Computed values

crystal & space group & system & theory & remark & result & measured \\
\hline
hexagonal delafossite ScCuO2 & - & F on the O site (FO) & r²SCAN with HSE06 band edges & further charges may be stable & FWHM at 300 K of the luminescence from hole capture by a centre of charge -1 0.50 eV & - \\
monoclinic AlK3O3 & C2/m, No. 12 & - & HSE06 & - & calculated VBM–CBM gap 4.60 eV & - \\
laurionite-type BaOHCl & - & - & r2SCAN & - & RMS atomic displacement (H, a axis, 298 K) 0.131 angstrom; rms displacement of H along the b axis at 298 K 0.199 angstrom; rms displacement of H along c at 298 K 0.206 angstrom; RMS atomic displacement (Cl, a axis, 298 K) 0.123 angstrom; rms displacement of Cl along the b axis at 298 K 0.134 angstrom; rms displacement of Cl along c at 298 K 0.137 angstrom & - \\
Cu5Si & P4/mmm & - & r2SCAN & - & electronic density of states at the Fermi level N(EF) 0.27 per eV per atom & - \\
monoclinic C12H12S4 & P2_1/c, No. 14 & P = 6 GPa & rVV10 & doubtful: the cell isn't fully relaxed & V/N 8.3 Å^3/atom & C12H12S4 (P21/c) at ambient pressure: volume 10.66 Å³/atom (296 K, diffraction) \\
rhombohedral Rh3Hf2Mg2 & R-3m, No. 166 & - & r2SCAN & - & modulus of the hafnium nuclear quadrupole coupling e²Qq/h 1671 MHz; max. NQR freq. (Hf) 358 MHz & - \\
rhombohedral HgCdSeTe & R3m, No. 160 & (0001) in-plane biaxial strain of +3% & r2SCAN & - & out-of-plane strain normal to (0001) -2.490 % & - \\
monoclinic Sn3Ba2O8 & C2/m, No. 12 & Sn(3d) photoemission peak, reference: white tin, in space group 141 & r2SCAN & - & electron binding energy with the valence band edge Ev taken as zero 484.47 eV; core-level shift -0.43 eV; core-level shift excluding final-state screening -2.33 eV; core-hole screening contribution to the binding energy shift 1.90 eV & - \\
chalcopyrite SnCdAs2 & I-42d, No. 122 & (100) in-plane biaxial strain of -1.5% & r²SCAN+rVV10 & - & V/N 27.6 Å^3/atom & - \\
GeAsTeSe glass (atomic ratio Ge:As:Te:Se = 11:11:16:62) & - & - & r²SCAN+rVV10 & a learned potential made the glass & density d 4.56 g/cm3 & - \\
rhombohedral Au2AgPtBa6 & R3, No. 146 & - & r2SCAN & - & average Bader volume per Ba atom 39.6 Å³; average Bader volume per Pt atom 47.2 Å³; average Bader volume per Ag atom 50.5 Å³; average Bader volume per Au atom 49.8 Å³ & - \\
tetragonal Ga2Co3Fe & P4/mmm, No. 123 & (100) facet, outermost layer 3 Co, subsurface FeGa2 & r2SCAN & - & vacuum work function 4.16 eV & - \\
rhombohedral CuSc5Se2S6 & R3m, No. 160 & - & LDA & doubtful: it includes the strain energy of another functional's geometry & alloy formation enthalpy from the F-43m parent compounds Sc5CuS8 and Sc5CuSe8 2.113 meV atom⁻¹ & - \\
orthorhombic NiBaO2 & Cmcm, No. 63 & O self-interstitial (O_i) & r²SCAN with HSE06 band edges & - & no. of unpaired electrons for defect charge -1 3; no. of unpaired electrons for defect charge -2 2 & - \\
orthorhombic Sn7Co2La3 & Cmmm, No. 65 & (001) facet, outermost layer La2Sn3, subsurface LaCo2Sn4 and, on the other side, outermost layer LaCo2Sn4, subsurface La2Sn3 & r2SCAN & - & average surface energy 0.98 J/m²; average tensile surface stress (τ11 + τ22)/2 0.9 N/m & - \\
rhombohedral PtZnBa3O6 & R-3c, No. 167 & O vacancy defect (VO), at the chemical potential limit most favorable to the defect & r²SCAN with HSE06 band edges & further charges may be stable & formation energy at the VBM for charge state +2 -0.38 eV; formation energy at the VBM for charge state +1 0.15 eV; formation energy at the VBM for charge state 0 1.51 eV & - \\
2H-AlN & - & N–N defect pair (N_i–N_i) & r2SCAN & - & complex binding energy (positive = bound) for N_i• + N_i• ⇌ (N_i-N_i)•• 1.67 eV; complex binding energy (positive = bound) for N_i× + N_i• ⇌ (N_i-N_i)• 1.80 eV; complex binding energy (positive = bound) for N_i× + N_i× ⇌ (N_i-N_i)× 1.62 eV; complex binding energy (positive = bound) for N_i′ + N_i× ⇌ (N_i-N_i)′ 0.89 eV; complex binding energy (positive = bound) for N_i′ + N_i′ ⇌ (N_i-N_i)′′ 0.20 eV & - \\
C6H12FeN8O8 & P-1 & - & r²SCAN+rVV10 and r²SCAN & - & average energy of the polar longitudinal-optic modes 58 meV & - \\
tetragonal Ru3VSi2 & P4/mmm, No. 123 & - & r2SCAN & - & partial DOS of V 3d states at EF per eV and V atom 1.15; partial DOS of Ru 4d states at EF per eV and Ru atom 0.21; partial DOS of Si 3p states at EF per eV and Si atom 0.071 & - \\
ScNi3Si2 & P6/mmm & - & r2SCAN & - & electronic density of states at the Fermi level N(EF) 0.58 per eV per atom & - \\
Ga6P5As & Pmm2 & - & PBEsol & - & min. optical phonon freq. at Γ (imag. as negative) 65.99 cm^-1; lattice thermal conductivity at 300 K, averaged over x, y and z 44.77 W/m·K; average lattice thermal conductivity of the isotopically pure crystal at 300 K 46.57 W/m·K & - \\
monoclinic Ni5Pt3GeSi3 & Pm, No. 6 & neutral Si vacancy defect (VSi) (next to 6 Ni and 3 Pt), 24 atoms per supercell, pure elements as reference & PBEsol & - & ΔEf 2.38 eV & - \\
hexagonal GaTe & - & T = 300 K & r²SCAN+rVV10 & - & κL along a 18 W/m·K; κL,b 18 W/m·K; lattice thermal conductivity along [001] 1.8 W/m·K & GaTe (C2/m): thermal conductivity 8 W/(m K) (single crystal, 300 K, laser flash) \\
hexagonal WSe2(0001) on a monoclinic ScAl3N4(010) [wurtzite (11-20)] substrate & - & - & r²SCAN+rVV10 & - & ideal work of separation (W_sep) 0.423 J/m²; shortest film–substrate distance 3.13 angstrom; interface dipole barrier 0.0917 eV & - \\